## NiAl(110) on WB(110) (α-MoB structure)
r²SCAN+rVV10 results
work of separation: 3.29 J/m²
work of adhesion (at most twice the metal's surface energy): 3.29 J/m²
contact angle: 50 degrees
spacing: 1.53 Å

## Zr5TiIn6 (space group Immm)
r2SCAN meta-GGA results
volume: 21.5 Å³ per atom

## NdTa7O19 (space group P-6c2)
r2SCAN meta-GGA results
electrons per atom (filled shells, Nd 5d): 1.1
band centre from the valence band top (filled shells, Nd 5d): -2.80 eV
electrons per atom (filled shells, Ta 5d): 2.3
band centre from the valence band top (filled shells, Ta 5d): -3.77 eV
electrons per atom (filled shells, O 2p): 4.9
band centre from the valence band top (filled shells, O 2p): -2.39 eV

## Gd3CuGeS7 (space group P63)
r²SCAN shifted to the HSE06 gap results
onset of direct absorption at 1 per μm: 3.10 eV
calculated onset above band gap: 0.39 eV
onset of direct absorption at 10 per μm: 3.32 eV
direct absorption at 589 nm: 0.00 per μm
efficiency of an ideal solar cell 0.5 μm thick by direct absorption: 3.3 %

## Ba2MgMoO6 (space group Fm-3m), Mg and Mo on each other's sites, charge: 0
r2SCAN meta-GGA results
energy to exchange two nearby atoms: 3.42 eV

## PrMg2(111) (Fd-3m) contact to CsAgO(100) (I4/m)
r²SCAN+rVV10 with HSE06 band edges results
remark: this method failed a lab check: a barrier's change between two metals on one substrate; 4f levels left out
electron barrier: 0.06 eV
hole barrier: 2.67 eV

## NaIrO2 (space group R-3m)
r2SCAN meta-GGA results
formation energy: -1.17 eV per atom

## YSn2 (space group Cmcm)
r2SCAN meta-GGA results
compliances at 0 K (S11): 13.4 1/TPa
compliances at 0 K (S22): 15.9 1/TPa
compliances at 0 K (S33): 11.0 1/TPa
compliances at 0 K (S12): -4.65 1/TPa
compliances at 0 K (S13): -4.72 1/TPa
compliances at 0 K (S23): -2.39 1/TPa

## TbSF (space group P4/nmm), substitutional N impurity at the S site (N(S)), in the growth that favours it most
r²SCAN with HSE06 band edges results
formation energy with Fermi level at valence band top (charge +1): 1.68 eV
formation energy with Fermi level at valence band top (charge -1): 3.31 eV

## a-Al24.3Si16.9O35.9N22.9
a learned potential results
density: 2.868 g/cm³
number density: 85.276 atoms/nm³
mean coordination of the cations: 4.164

## Ba2Ca2BiSbSe (space group I4mm)
r²SCAN+rVV10 and r²SCAN results
electron Frohlich coupling: 1.29
electron polaron binding: 19 meV
electron polaron mass: 0.32 m_e
hole Frohlich coupling: 2.23
hole polaron binding: 32 meV
mean longitudinal polar phonon: 14 meV

## amorphous zirconium-aluminum-boron alloy (50 at.% Zr, 19 at.% Al and 31 at.% B)
r2SCAN meta-GGA results
remark: a learned potential made the glass; this method failed its lab check
total thermal conductivity (100 K): 1.47 W/(m K)
total thermal conductivity (150 K): 2.08 W/(m K)
total thermal conductivity (200 K): 2.66 W/(m K)
total thermal conductivity (250 K): 3.23 W/(m K)
total thermal conductivity (400 K): 4.99 W/(m K)
total thermal conductivity (500 K): 6.18 W/(m K)

## film of bismuth(0001) (R-3m) on potassium zinc fluoride (110) (Pm-3m)
r²SCAN+rVV10 results
shortest distance across: 3.12 Å
interface dipole: 0.0304 eV

## alpha-cristobalite SiO2 (space group P41212)
BKS (force field) results
volume: 13.2 Å³ per atom
measured: volume = 14.35 Å³/atom (diffraction)

## Ba2ZnAs2 (space group Ibam)
HSE06 hybrid DFT results
magnetic moment: 0.00 μB per atom

## Pt3Bi2Sb2 (space group P21/c)
r2SCAN meta-GGA results
states at Fermi level with spin-orbit coupling: 0.38 per eV per atom

## ZnB4O7 (space group Cmcm)
r2SCAN meta-GGA results
static dielectric constant: 7.9

## La2Ir5Ga4 (space group Fmmm)
r2SCAN meta-GGA results
states at the Fermi level per eV per atom of its element (La 5d): 0.44
states at the Fermi level per eV per atom of its element (La 4f): 0.051
states at the Fermi level per eV per atom of its element (Ir 5d): 0.42
states at the Fermi level per eV per atom of its element (Ga 4s): 0.038
states at the Fermi level per eV per atom of its element (Ga 4p): 0.23

## Bi4FeAl7O18 (space group P2)
r²SCAN+U results
remark: without LO-TO splitting
highest zone-center phonon: 929 cm⁻¹

## BePt2S3 (space group I-4m2), temperature: 300
r2SCAN meta-GGA results
lattice thermal conductivity in its best direction at 300 K by the Boltzmann equation in r2SCAN: 65.53 W/(m K)
mean lattice thermal conductivity with one isotope of each element at 300 K by the Boltzmann equation in r2SCAN: 53.40 W/(m K)
share of the heat-carrying phonons' scattering that is by four-phonon collisions at 300 K by the Boltzmann equation in r2SCAN: 7.3 %
free path beyond which half of the heat is carried at 300 K by the Boltzmann equation in r2SCAN: 183.1 nm
lattice thermal conductivity along a at 300 K by the Boltzmann equation in r2SCAN: 65.53 W/(m K)
lattice thermal conductivity along b at 300 K by the Boltzmann equation in r2SCAN: 65.53 W/(m K)

## RbSnCl2I (space group P-1), neutral Rb self-interstitial (Rb(i)), 30-atom cell
HSE06 hybrid DFT results
calculated widest gap near the Fermi level: 1.600 eV
calculated gap between filled and empty levels: 1.088 eV
net spin moment of the cell: 1 μB
largest spin moment on one atom: 0.177 μB

## K2Na2NpO4 (space group C2/m)
r²SCAN+U results
energy above hull: 23 meV/atom
density: 4.43 g/cm³

## YNiBN (space group P4/nmm)
r2SCAN meta-GGA results
permittivity at 633 nm (ε1): 3.7
permittivity at 633 nm (ε2): 5.8

## Zr6Al2GaC3 (space group C2/m), -1% biaxial strain in the (001) plane
PET-OMAD-S (machine-learned potential) results
energy relative to the unstrained cell: 2.746 meV/atom
mean in-plane stress, positive in tension: -2.677 GPa

## Sr3Pd2Si4 (space group C2/m)
r2SCAN meta-GGA results
plasma frequency: 3.70 eV
rms Fermi velocity: 6.09 ×10⁵ m/s
resistivity times mean free path: 24.4 ×10⁻¹⁶ Ω m²
lowest plasma frequency: 0.97 eV
highest plasma frequency: 5.18 eV
resistivity times mean free path along best axis: 12.8 ×10⁻¹⁶ Ω m²

## AgAl3As2Se2 (space group P-4m2)
r²SCAN + spin-orbit coupling results
undoped conductivity over relaxation time (900 K): 0.00033 ×10¹⁸ per Ω m s

## hexagonal SrCoO3
r²SCAN+U results
site moments (Co): 0.96 μB
measured: SrCoO3 (cubic perovskite, Pm-3m): ordered moment = 2.1 μB (polycrystal, for Co, electrochemical synthesis)

## a-GeO2, substitutional Zr impurity at the Ge site (Zr(Ge)), mean over sites, Fermi level at the valence band's top, against ω-Zr and Ge
r2SCAN meta-GGA results
remark: the same calculation in HSE06 failed its lab check; a learned potential made the glass
formation energy (charge +1): -4.76 eV
formation energy (charge 0): -4.92 eV
formation energy (charge -1): -0.70 eV

## Y6MnSi2S14 (space group P3), at 600 K
r2SCAN meta-GGA results
cubic forces at classical thermal displacements percent of harmonic: 23
four phonon percent of heat carrying phonons scattering: 11
tunnelling percent of conductivity: 31

## PdCu14As (space group Amm2)
r2SCAN meta-GGA results
mean Bader basin volume (Pd): 15.1 Å³
mean Bader basin volume (Cu): 11.5 Å³
mean Bader basin volume (As): 15.4 Å³

## TaNb3Ru4 (space group P4/mmm)
r2SCAN meta-GGA results
states at the Fermi level per eV per atom of its element (Ta 5d): 0.42
states at the Fermi level per eV per atom of its element (Nb 4d): 1.00
states at the Fermi level per eV per atom of its element (Ru 4d): 0.71

## LiAc2RhO6 (space group C2/m)
r2SCAN meta-GGA results
states at the Fermi level per eV per atom of its element (Rh 4d): 1.69
states at the Fermi level per eV per atom of its element (Ac 6d): 0.076
states at the Fermi level per eV per atom of its element (Ac 5f): 0.022
states at the Fermi level per eV per atom of its element (O 2p): 0.24